CCo<sub>2</sub>GaSc (Cmcm, No. 63); r2SCAN meta-GGA; bare plasma frequency ω<sub>pl</sub>: 2.93 eV; root-mean-square Fermi velocity: 2.65 ×10⁵ m/s; product of resistivity and mean free path: 16.5 ×10⁻¹⁶ Ω m²; ħω_p,min: 2.84 eV; largest principal plasma frequency: 3.03 eV; best-axis ρλ: 15.1 ×10⁻¹⁶ Ω m²
Cs6UO6 (R-3); r2SCAN+rVV10; effective mass of electrons: 44.00 mₑ
CaFe2O4 (P21); r2SCAN+U; bulk modulus: 42 GPa; vs experimental value: CaFe2O4 (Pnma): bulk modulus = 159 GPa (single crystal, single-crystal X-ray diffraction under pressure)
Hg<sub>2</sub>Mo<sub>2</sub>O<sub>9</sub>Te (P2<sub>1</sub>/c, No. 14); r2SCAN shifted to the HSE06 gap; RI (long-wavelength limit): 2.33; high-frequency dielectric constant: 5.45; 589 nm refractive index: 2.47; zero-frequency electronic birefringence Δn(0): 0.142; birefringence value (Δn) at λ = 589 nm: 0.190; reciprocal dispersive power: 12
C<sub>2</sub>H<sub>6</sub>N<sub>8</sub>O<sub>3</sub>Pb (P2<sub>1</sub>/c, No. 14); r2SCAN+rVV10; stiffness coefficient c<sub>46</sub>: -2.4 GPa
Mo<sub>2</sub>Nb<sub>3</sub>W<sub>2</sub> (P-1, No. 2); r2SCAN meta-GGA; volume-specific absorption cross-section σ<sub>abs</sub>/V of a small sphere in H₂O (400–700 nm): 11 μm²/μm³; volume-specific absorption cross-section σ<sub>abs</sub>/V of a small sphere in H₂O (700–1350 nm): 3.8 μm²/μm³
GaInTe<sub>4</sub>Zn (I-4, No. 82), hole transport; r2SCAN + spin-orbit coupling; S (300 K, doping 1e+18 cm⁻³): 403 μV K⁻¹; S (300 K, doping 1e+19 cm⁻³): 232 μV K⁻¹; S (300 K, doping 1e+20 cm⁻³): 119 μV K⁻¹; S (300 K, doping 1e+21 cm⁻³): 38 μV K⁻¹
non-crystalline Si<sub>0.73</sub>C<sub>0.27</sub> (mass density 2.199 g cm⁻³); r2SCAN with HSE06's shift (remark: a learned potential made the glass; this method failed a lab check: refractive index); n (λ = 633 nm): 3.599
Ag<sub>2</sub>F<sub>8</sub>GaSr (P2/m, No. 10); r2SCAN meta-GGA; stiffness coefficient c<sub>44</sub>: 1.9 GPa; stiffness coefficient c<sub>55</sub>: 22.1 GPa; stiffness coefficient c<sub>66</sub>: 22.2 GPa; stiffness coefficient c<sub>15</sub>: -13.8 GPa; stiffness coefficient c<sub>25</sub>: -2.9 GPa; stiffness coefficient c<sub>35</sub>: -6.4 GPa
C<sub>3</sub>SbY<sub>2</sub> (C2/m, No. 12), non-spin-polarized; r2SCAN+rVV10; enthalpy of formation: -0.44 eV/atom
Bi<sub>2</sub>FeO<sub>6</sub>Pd (P2<sub>1</sub>/c, No. 14); r2SCAN+U shifted to the HSE06 gap; n(589 nm) at 20° from the a axis: 3.12; 589 nm refractive index for polarization 55° off the c-axis: 3.43; refractive index n<sub>b</sub> at 589 nm: 3.51
IrRhZnSn, (110) film, about 9 Å thick, with Pt for the outermost Ir; r2SCAN meta-GGA; work function Φ: 4.86 eV
O<sub>8</sub>SiSn<sub>6</sub> (F-43m, No. 216), 10 GPa; HSE06 hybrid DFT; lattice constant a: 9.839 Å; density: 6.056 g/cm^3; mean NN distance: 1.915 Å; smallest first-neighbour distance of silicon: 1.617 Å; maximum first-shell bond length around silicon: 1.617 Å; volume change: -14.82 %
C<sub>20</sub>H<sub>36</sub>N<sub>4</sub>O<sub>10</sub> (P-1, No. 2); r2SCAN + spin-orbit coupling; VB spin splitting: 0.00 meV; spin-splitting parameter α of the valence band: 0.00 eV Å; conduction-band spin splitting: 0.00 meV; conduction-band spin-splitting constant α: 0.00 eV Å
Cu<sub>9</sub>Pd<sub>2</sub>Rh (P4/mmm, No. 123); r2SCAN meta-GGA (remark: metallic, and in good metals electrons carry most of the heat); B/G ratio: 3.46; speed of sound (longitudinal): 4.92 km/s; speed of sound (transverse waves): 2.25 km/s; average speed of sound: 2.53 km/s; Debye temperature (Θ<sub>D</sub>): 327 K; minimum phonon thermal conductivity: 0.98 W/m·K
NiO<sub>3</sub>Ra (Cmc2<sub>1</sub>, No. 36), non-spin-polarized; r2SCAN+U; V/N: 16.0 Å3/atom
AuOF (R-3), Cl on O's site; r2SCAN with HSE06 band edges (remark: further charges may be stable); E(1+/0) - E<sub>VBM</sub>: 2.13 eV; E<sub>CBM</sub> - E(1+/0): 1.10 eV; E(0/1-) - E<sub>VBM</sub>: 2.92 eV; E<sub>CBM</sub> - E(0/1-): 0.31 eV
Ba<sub>2</sub>NiPtS<sub>6</sub> (Fm-3m, No. 225); SCAN; mean density of states in a window of roughly ±0.2 eV centred on E<sub>F</sub>: 0.986 states/eV per atom
Ge<sub>4</sub>Ni<sub>3</sub>RuY<sub>2</sub> (P-4m2, No. 115); r2SCAN meta-GGA (remark: metallic, and in good metals electrons carry most of the heat); B/G ratio: 2.03; speed of sound (longitudinal): 5.52 km/s; speed of sound (transverse waves): 3.01 km/s; average speed of sound: 3.36 km/s; Debye temperature (Θ<sub>D</sub>): 396 K; minimum phonon thermal conductivity: 1.0 W/m·K
Ag<sub>2</sub>In<sub>3</sub>La<sub>3</sub>Pd (P-62m, No. 189); r2SCAN meta-GGA; optical dielectric constant (real part, 633 nm): -0.78; optical dielectric constant (imaginary part, 633 nm): 21
Cu2Ga2Se3S (C2), Cu vacancy; r2SCAN with HSE06 band edges; E(0/1-) - E<sub>VBM</sub>: 0.05 eV; E<sub>CBM</sub> - E(0/1-): 1.49 eV
Pd<sub>6</sub>Si(1 1 1) surface (Cmcm, No. 63); r2SCAN meta-GGA; work function Φ: 4.88 eV
InMg<sub>3</sub>Pd<sub>12</sub> (P4/mmm, No. 123); r2SCAN meta-GGA; R(450 nm): 62 %; R(550 nm): 58 %; R(633 nm): 59 %; R(650 nm): 59 %
LiScBr4 (P2/m); r2SCAN+rVV10; E<sub>hull</sub>: 12 meV atom⁻¹; cohesive energy E<sub>c</sub>: 3.83 eV/atom; density: 3.88 g/cm^3